SbI5Cl4 (P1)
functional: optB86b-vdW
E_form: -0.44 eV atom⁻¹

lanthanum copper zinc phosphide (LaCuZnP2) (P3m1)
functional: r2SCAN
E_form: -0.91 eV atom⁻¹

yttrium magnesium ruthenium boride (Y2MgRu5B2) (P4/mbm)
functional: r2SCAN
E_form: -0.33 eV atom⁻¹

ordered MgTe0.8S0.2 (I-4)
functional: r2SCAN+rVV10
E_form: -1.14 eV atom⁻¹

Sm2SeO6 (P21/c)
functional: r2SCAN
E_form: -2.50 eV atom⁻¹

Au-Bi compound AuBi2 (Pa-3)
functional: r2SCAN+rVV10
E_form: 0.00 eV atom⁻¹

NbIrSi (F-43m)
functional: LDA
E_form: -0.73 eV atom⁻¹

Ti3VRu4 (Im-3m)
functional: r2SCAN
E_form: -0.70 eV atom⁻¹

MoCoGe (Pnma)
functional: r2SCAN
E_form: -0.07 eV atom⁻¹

Be2B2O5 (C2)
functional: r2SCAN
E_form: -2.70 eV atom⁻¹

lanthanum palladium telluride (LaPdTe) (P-6m2)
functional: SG4
E_form: -1.21 eV atom⁻¹

SrSbAsO6 (P-31m)
functional: r2SCAN
E_form: -2.02 eV atom⁻¹

Sc2PtSi3 (Fmmm)
functional: r2SCAN
E_form: -0.92 eV atom⁻¹

potassium strontium fluoride (K2SrF4) (Pbam)
functional: r2SCAN
E_form: -3.45 eV atom⁻¹

yttrium rhodium arsenide (Y6RhAs2) (P-62m)
functional: r2SCAN+rVV10
E_form: -0.95 eV atom⁻¹

Ti-Mn-Ni-Ga compound Ti3MnNi2Ga3 (P-62m)
functional: r2SCAN
E_form: -0.37 eV atom⁻¹

silver zinc tin sulfide (Ag2ZnSnS3) (C2/c)
functional: r2SCAN+rVV10
E_form: -0.42 eV atom⁻¹

tetragonal calcium dichloride
functional: LDA
E_form: -2.64 eV atom⁻¹
observed: CaCl2 (Pnnm): formation enthalpy = -795.7 kJ/mol (298 K, experimental value from the JANAF tables)

V-Ni-Al compound VNi15Al4 (P4/mmm)
functional: r2SCAN
E_form: -0.40 eV atom⁻¹

tantalum molybdenum carbide (Ta3MoC4) (R-3m)
functional: BEEF-vdW
E_form: -0.44 eV atom⁻¹

niobium vanadium silicide (NbV2Si) (P42/mmc)
functional: r2SCAN
E_form: -0.40 eV atom⁻¹

magnesium plutonium nitride (Mg4PuN5) (I4/m)
functional: r2SCAN
E_form: -1.03 eV atom⁻¹

Co-Ga-Sn compound Co2Ga2Sn (P-3m1)
functional: MACE-MPA-0 (machine-learned potential)
E_form: -0.17 eV atom⁻¹

CsRbHgTe (P-43m)
functional: PET-OMAD-S (machine-learned potential)
E_form: -0.73 eV atom⁻¹